Simulation summary

Formula	Symmetry	measured	Method	Result
WTa2Ge6	C222	-	r²SCAN	elastic modulus c44 119 GPa; elastic modulus c55 119 GPa; elastic modulus c66 115 GPa
thallous carbonate (Tl2CO3)	C2/m	-	r²SCAN+rVV10	elastic modulus c11 37.0 GPa; elastic modulus c12 16.4 GPa; elastic modulus c13 18.7 GPa; elastic modulus c22 53.8 GPa; elastic modulus c23 11.7 GPa; elastic modulus c33 43.7 GPa
RuSrP	P4/nmm	-	r²SCAN+rVV10	elastic modulus c11 149 GPa; elastic modulus c12 48.0 GPa; elastic modulus c13 18.9 GPa; elastic modulus c33 43.5 GPa; elastic modulus c44 16.2 GPa; elastic modulus c66 85.6 GPa
PtBa2F6	Cmce	-	r²SCAN	elastic modulus c44 24.4 GPa; elastic modulus c55 8.2 GPa; elastic modulus c66 8.2 GPa
Al3Ta2Ti3	Immm	-	r²SCAN	elastic modulus c44 106 GPa; elastic modulus c55 78.2 GPa; elastic modulus c66 135 GPa
Bi5InLa2	Cmmm	-	r²SCAN+rVV10	elastic modulus c11 70.0 GPa; elastic modulus c12 49.8 GPa; elastic modulus c13 51.8 GPa; elastic modulus c22 65.5 GPa; elastic modulus c23 53.3 GPa; elastic modulus c33 66.0 GPa
CuSeO3	Pbca	-	r²SCAN	elastic modulus c44 11.3 GPa; elastic modulus c55 17.2 GPa; elastic modulus c66 61.7 GPa
rutile GeO2	P42/mnm	C11 337.2 GPa (rutile structure, 298 K), C12 188.2 GPa (single crystal, ultrasonics), C13 187.4 GPa (rutile structure, 298 K), C33 599.4 GPa (rutile structure, 298 K), C44 161.5 GPa (rutile structure, 298 K), C66 258.4 GPa (rutile structure, 298 K)	r²SCAN	elastic modulus c11 328 GPa; elastic modulus c12 186 GPa; elastic modulus c13 179 GPa; elastic modulus c33 586 GPa; elastic modulus c44 158 GPa; elastic modulus c66 262 GPa
Al5RuSc	P4/mmm	-	r²SCAN	elastic modulus c11 215 GPa; elastic modulus c12 35.7 GPa; elastic modulus c13 72.2 GPa; elastic modulus c33 191 GPa; elastic modulus c44 87.8 GPa; elastic modulus c66 51.7 GPa
Al4Ga3CuCa2	P-4m2	-	r²SCAN	elastic modulus c11 113 GPa; elastic modulus c12 49.4 GPa; elastic modulus c13 37.3 GPa; elastic modulus c33 152 GPa; elastic modulus c44 36.1 GPa; elastic modulus c66 36.6 GPa
ZnSb4(NH3)6S7	P-1	-	r²SCAN+rVV10	elastic modulus c44 6.8 GPa; elastic modulus c55 9.1 GPa; elastic modulus c66 9.7 GPa; elastic modulus c14 -0.7 GPa; elastic modulus c15 1.6 GPa; elastic modulus c16 -0.8 GPa
ordered Mg0.5Cd0.5Se0.5S0.5	R3m	-	r²SCAN+rVV10 and r²SCAN	elastic modulus c11 84.1 GPa; elastic modulus c12 44.0 GPa; elastic modulus c13 39.0 GPa; elastic modulus c33 91.5 GPa; elastic modulus c44 14.3 GPa; elastic modulus c14 -7.6 GPa